Calculated properties

When Mo1 Nb1 Ni1 Ta1 [#216] is calculated with mBEEF, the volume per atom is 15.2 A^3/atom.
We ran PBE0 on ThSi2-type barium digermanide and found that its computed band gap Eg is 0.00 eV. As measured, BaGe2 (orthorhombic, Pnma) has a band gap of 1.0 eV.
When Al3 Mg1 Zr2 [#166] is calculated with DFT-r2SCAN, the single-crystal elastic constant C11 is 225 GPa, the single-crystal elastic constant C12 is 44.1 GPa, the single-crystal elastic constant C13 is 47.7 GPa, the single-crystal elastic constant C33 is 223 GPa, the single-crystal elastic constant C44 is 92.6 GPa and the single-crystal elastic constant C14 is -2.7 GPa.
When Br1 Mg1 Sb1 Se2 [#12] is calculated with DFT-HSE06, the computed band gap Eg is 2.22 eV.
When substitutional Cl on the Se site (site 2 of 4) in Pt3 Se8 Ta1 [#164] (1 in 24) is calculated with DFT-r2SCAN, the electronic DOS in a window of about ±0.4 eV centered on the Fermi energy is 0.337 states/eV per atom.
We ran DFT-r2SCAN on Ag1 Al1 As2 Na2 [#72] and found that its ⟨q_Bader⟩(Na) is 0.83 e, its ⟨q_Bader⟩(Ag) is -0.08 e, its ⟨q_Bader⟩(Al) is 2.00 e and its ⟨q_Bader⟩(As) is -1.79 e.
When Cd1 O6 Sr5 [#12] is calculated with DFT-PBEsol, the static εr is 24.3.
We ran DFT-r2SCAN on YFe6Ga6 [Immm] and found that its magnetic moment is 1.01 μB per atom. As measured, YFe6Ga6 (alloy, I4/mmm) has a saturation moment per atom of 0.6615 μB (magnetization).
We ran DFT-PBEsol on L-Mg2NF and found that its strong-absorption onset (α = 10 μm⁻¹) is 3.616 eV, its R(589 nm) is 12.52 %, its index of refraction n for 589 nm light is 2.095, its extinction coefficient κ (λ = 589 nm) is 0.001, its index of refraction n for 193 nm light is 2.202 and its extinction coefficient κ (λ = 193 nm) is 1.117.
We ran r2SCAN with HSE06 band edges on B on the Si site in B2 Ca2 O7 Si1 [#113] (in the growth that favours it most) (remark: further charges may be stable) and found that its formation energy E_f of the defect with charge +1 for a Fermi level at the top of the valence band is 1.99 eV, its formation energy E_f of the defect with charge 0 for a Fermi level at the top of the valence band is 1.60 eV and its formation energy E_f of the defect with charge -1 for a Fermi level at the top of the valence band is 3.34 eV.
When Br2 Ga1 Na1 [#123] is calculated with r2SCAN + SOC, the VB spin splitting is 0.00 meV, the valence-band spin-splitting coefficient α is 0.00 eV Å, the conduction-electron spin splitting is 0.00 meV and the spin-splitting strength α in the conduction band is 0.00 eV Å.
When C3 Te2 Y6 [#12] (wavelength: 1550, thickness: 10) is calculated with DFT-r2SCAN, the lowest of the three principal plasma energies is 1.25 eV, the Ep,mid/Ep,max of the three principal plasma energies is 0.90, the R(1550 nm) is 46 %, the −ε′/ε″ (1550 nm) is 0.06, the lightness index L* is 64 and the a* (CIE 1976 L*a*b*) is 1.